Simulation summary

When Gd2O2S (P-3m1) is measured, the ordered moment is 6.78 μB (powder, for Gd, 1.8 K, magnetisation plateau above 12 T). With r²SCAN, we obtain for hexagonal gadolinium oxysulfide a largest on-site spin moment of 6.753 μ_B. Calculations on RbBrCl2 [R-3m] with HSE yield an elastic Debye temperature θ_D of 117.7 K. With r²SCAN, we obtain for BaGaGe [P6_3/mmc] an ε′(633 nm) of 9.2 and an imaginary part of the dielectric function at 633 nm of 15. Calculations on NiMn2O8 [P-3] with r2SCAN+U+rVV10 yield an average on-site force constant of Ni of 203 N/m, an average on-site force constant of Mn of 1082 N/m and an average on-site force constant of O of 288 N/m. Calculations on Cs3RbAg2Sb2 [Pm] with r2SCAN+rVV10 yield an average net Bader charge per Cs atom of 0.69 e, an average net Bader charge per Rb atom of 0.73 e, an average net Bader charge per Ag atom of -0.33 e and an average net Bader charge per Sb atom of -1.07 e. Calculations on GaSc4N5 [Imm2] with GGA-PBEsol yield a polycrystalline transverse sound velocity of 3.449 km/s and an elastic Debye temperature θ_D of 484.3 K. In experiments on MnPd3 (I4/mmm), the ordered moment is 4.1 μB (tetragonal, for Mn, 77 K). With HSE, we obtain for ZrAl3-type MnPd3 (remark: not the ground state) a density of states within about 0.2 eV of the Fermi energy of 0.435 states/eV per atom, an electron spin polarization in an energy window around E_F of -53.08 % and a largest on-site spin moment of 4.429 μ_B. Calculations on CaInAsO [P63mc] with GGA-PBEsol yield a K_0 of 60 GPa. Calculations on FeRh2Pt9 [P4/mmm] with r²SCAN yield a number of electrons in occupied 3d states per Fe atom of 6.4, a centroid of the occupied Fe 3d PDOS (E_F = 0) of -4.17 eV, a number of electrons in occupied 4d states per Rh atom of 8.2, a centroid of the occupied Rh 4d PDOS (E_F = 0) of -2.58 eV, a number of electrons in occupied 5d states per Pt atom of 8.9 and a centroid of the occupied Pt 5d PDOS (E_F = 0) of -3.66 eV. With r²SCAN, we obtain for BaPdGa [P-6m2] an ab-plane ρ × λ of 14.13 10⁻¹⁶ Ω m² and a ρλ along the c-axis of 18.09 10⁻¹⁶ Ω m². Calculations on HfGa2 on GaN(0001) with r²SCAN yield an interfacial energy of 0.88 J m⁻². Calculations on Cr on Cd's site in zinc-blende CdTe [F-43m] with r2SCAN+rVV10 with HSE06 band edges yield a zero-phonon line (ZPL) for electron capture at q = +1 of 1.18 eV, a Franck–Condon relaxation energy on electron trapping by the +1 charge state of 0.18 eV, a mean phonon energy ħω for electron capture at q = +1 of 15 meV, a lower-bound estimate of the Huang–Rhys parameter S for electron trapping in charge state +1 of 12.4, a classical energy barrier to non-radiative electron capture by the defect in charge state +1 of 1.38 eV and a vertical emission energy for radiative electron capture by the +1 state of 1.00 eV. With r²SCAN, we obtain for Nb2PdGa3 [P6_3/mmc] an E_form of -0.50 eV/atom. Calculations on SrCaAu4In2 [R-3m] with r²SCAN yield an ε_2^inter(0.5 eV) of 67, an ε_2^inter(0.75 eV) of 27, an ε_2^inter(1 eV) of 16, an ε_2^inter(1.25 eV) of 15, an ε_2^inter(1.5 eV) of 13 and an ε_2^inter(2 eV) of 6.8. Calculations on MgHgZnS3 [Pmm2] with optB88-vdW (remark: doubtful: it includes the strain energy of another functional's geometry) yield an E_form of -0.92 eV/atom. With r²SCAN, we obtain for the NaBaNdWO6 (100) surface [F-43m] (remark: 4f levels left out) a surface ionization potential (IP) of 4.60 eV. With r²SCAN, we obtain for TaTeO5 [P1] (remark: signs depend on the cell's orientation) a SHG coefficient d33 of 1.57 pm/V, a SHG coefficient d14 of -1.01 pm/V, a SHG coefficient d32 of -0.83 pm/V and a SHG coefficient d22 of 0.06 pm/V. With HSE06+D3, we obtain for B6O7N5H11 [P-1] a magnetization M of 0.00 μ_B/atom. Calculations on 121Sb Mössbauer spectroscopy of La3Ir3Sb4 [I-43d] with r²SCAN yield a Sb isomer shift relative to InSb of 0.56 mm/s, a quadrupolar coupling constant at the Sb nucleus of 3.52 mm/s, a principal component of the electric field gradient at the antimony site of -8.03 ×10²¹ V/m² and an antimony electric field gradient (EFG) asymmetry parameter of 0.00. With r2SCAN+rVV10 with HSE06 band edges, we obtain for a H vacancy defect in ethylene glycol (C2H6O2) (lattice site 4a (0.12 0.12 0.32), host decomposition products as atomic reservoirs) a midgap formation energy of 1.57 eV. Calculations on electrons in Ba(BF4)F [Pmn21] with HSE06+SOC yield a thermoelectric power (TEP) at 300 K with doping of 1e+18 per cubic centimetre of -425 μV/K, a thermoelectric power (TEP) at 300 K with doping of 1e+19 per cubic centimetre of -232 μV/K and a thermoelectric power (TEP) at 300 K with doping of 1e+20 per cubic centimetre of -79 μV/K. With r2SCAN with HSE06 band edges, we obtain for Te on Na's site in Na2Te2O5 [C2/c] (site 8f at 0.17 0.01 0.71, in the growth that favours it most) (remark: further charges may be stable) a defect formation energy of the +3 charge state for E_F at the valence band edge of -2.96 eV, a defect formation energy of the +2 charge state for E_F at the valence band edge of -1.26 eV, a defect formation energy of the +1 charge state for E_F at the valence band edge of -0.01 eV, a defect formation energy of the 0 charge state for E_F at the valence band edge of 2.32 eV and a defect formation energy of the -1 charge state for E_F at the valence band edge of 4.56 eV. Calculations on Si substituting for P in K3CaHP2O8 [C2/m] (1 in 8) with HSE yield a calculated width of the largest electronic gap close to E_F of 4.992 eV, a calculated energy of the lowest unoccupied state relative to the highest occupied state of 1.564 eV, a net spin magnetisation per cell of 1 μ_B and a largest on-site spin moment of 0.414 μ_B. Calculations on Ag2CdSiS4 [Pmn2_1] with r²SCAN yield a Frohlich mass (hole) of 1.1 mₑ and a Fröhlich effective mass for electrons of 0.22 mₑ. With HSE, we obtain for TiTa4W5 [P4/mmm] (remark: doubtful: it includes the strain energy of another functional's geometry) an E_form of -0.03 eV/atom. Experimentally, C20H8NiS12 (P-1) has a volume of 14.08 Å³/atom (diffraction). With r2SCAN+rVV10, we obtain for C20H8NiS12 [P-1] a V/N of 13.9 Å^3/atom. Calculations on a sheet of IrPS3Se [C2/m] (1 layer) with HSE06+D3 yield a cleavage energy of 0.25 J m⁻². Calculations on CuAl2BiSe2 [I-4m2] with PBEsol+D3(BJ) (remark: doubtful: it includes the strain energy of another functional's geometry) yield an E_form of -0.20 eV/atom. Calculations on Nb2Cr3Al [R-3m] with r²SCAN yield a reflectivity at 450 nm of 57 %, a reflectivity at 550 nm of 61 %, a reflectivity at 633 nm of 61 % and a reflectivity at 650 nm of 61 %. With DD-RSH-CAM, we obtain for a Se dopant on an O site in monoclinic zirconia (atomic position 4e: 0.43, 0.17, 0.66) (remark: further charges may be stable) a transition level ε(+4/+2) measured from the VBM of 2.42 eV, a transition level ε(+4/+2) measured down from the CBM of 3.86 eV, a transition level ε(+2/0) measured from the VBM of 3.02 eV, a transition level ε(+2/0) measured down from the CBM of 3.25 eV, a transition level ε(0/-2) measured from the VBM of 5.90 eV and a transition level ε(0/-2) measured down from the CBM of 0.37 eV. Calculations on ScNbO4 [C2/m] (at 300 K) with r²SCAN yield a cutoff frequency for 50% of the phonon heat transport of 75 1/cm and a cutoff frequency for 90% of the phonon heat transport of 283 1/cm. With r²SCAN, we obtain for V12FePt3 [Pmmm] a V–V nearest-neighbor distance of 2.30 Å, a minimum V–Fe interatomic distance of 2.60 Å and a minimum V–Pt interatomic distance of 2.66 Å.